{"compound": "thallium indium uranium telluride (Tl₂InUTe₄)", "space_group": "#10", "method": "r2SCAN+rVV10", "atomic volume [A^3/atom]": 34}
{"compound": "Al4NP3", "space_group": "Cm", "method": "r2SCAN+SOC", "atomic volume [A^3/atom]": 18}
{"compound": "Si₂GeC", "space_group": "#12", "method": "PBEsol", "atomic volume [A^3/atom]": 15}
{"compound": "TiGeO₄", "space_group": "#109", "method": "r2SCAN", "atomic volume [A^3/atom]": 10}
{"compound": "β-WB", "method": "PET-OMAD-S (machine-learned potential)", "atomic volume [A^3/atom]": 10, "measured": "WB (I41/amd): volume 10.27 Å³/atom (diffraction)"}
{"compound": "Mo2GaN", "space_group": "P63/mmc", "method": "r2SCAN", "atomic volume [A^3/atom]": 13}
{"compound": "intermetallic V₁₂PdGa₃", "space_group": "#47", "method": "r2SCAN", "atomic volume [A^3/atom]": 14}
{"compound": "copper rhenium chloride (CuReCl₄)", "space_group": "#186", "method": "r2SCAN+rVV10", "atomic volume [A^3/atom]": 21}
{"compound": "barium copper iron fluoride (BaCuFeF₆)", "space_group": "#166", "method": "r2SCAN+U", "atomic volume [A^3/atom]": 16}
{"compound": "AmVSi₂O₇", "space_group": "#5", "method": "r2SCAN+U", "atomic volume [A^3/atom]": 12}
{"compound": "IrSbSe4", "space_group": "C2/m", "method": "r2SCAN+rVV10", "atomic volume [A^3/atom]": 24}
{"compound": "intermetallic Ba₃Ir", "space_group": "#65", "method": "r2SCAN+rVV10", "atomic volume [A^3/atom]": 49}
{"compound": "intermetallic RbBaHgBi", "space_group": "#216", "method": "r2SCAN+rVV10", "atomic volume [A^3/atom]": 38}
{"compound": "RhN2", "space_group": "Pnnm", "method": "PBEsol", "atomic volume [A^3/atom]": 9}
{"compound": "SrIrZn2Ga", "space_group": "P4/mmm", "method": "r2SCAN", "atomic volume [A^3/atom]": 22}
{"compound": "ordered K₂CdSn₀.₅Ge₀.₅", "space_group": "#38", "method": "r2SCAN", "atomic volume [A^3/atom]": 36}
{"compound": "intermetallic Sr₂Ni₂InSn₅", "space_group": "#38", "method": "r2SCAN", "atomic volume [A^3/atom]": 24}
{"compound": "intermetallic La₂Au₆Ga₃", "space_group": "#167", "method": "r2SCAN", "atomic volume [A^3/atom]": 20}
{"compound": "intermetallic Zr₂CoIr₃In₂", "space_group": "#21", "system": "+1% biaxial strain parallel to (010)", "method": "HSEsol", "atomic volume [A^3/atom]": 16}
{"compound": "yttrium gold germanide (YAu₂Ge₂)", "space_group": "#139", "system": "at p = 6 GPa", "method": "PET-OMat-S (machine-learned potential)", "atomic volume [A^3/atom]": 19}
{"compound": "Ca4Ir7Sb6", "space_group": "Im-3m", "method": "r2SCAN", "atomic volume [A^3/atom]": 20}
{"compound": "Ca2CdSb2", "space_group": "Pnma", "method": "HSE06", "atomic volume [A^3/atom]": 30, "measured": "volume 29.25 Å³/atom (120 K, diffraction)"}
{"compound": "platinum tungsten selenide (PtWSe₄)", "space_group": "#149", "method": "r2SCAN+rVV10", "atomic volume [A^3/atom]": 21}
{"compound": "LiScZr₄Pt₄Sn₅", "space_group": "#160", "method": "r2SCAN", "atomic volume [A^3/atom]": 22}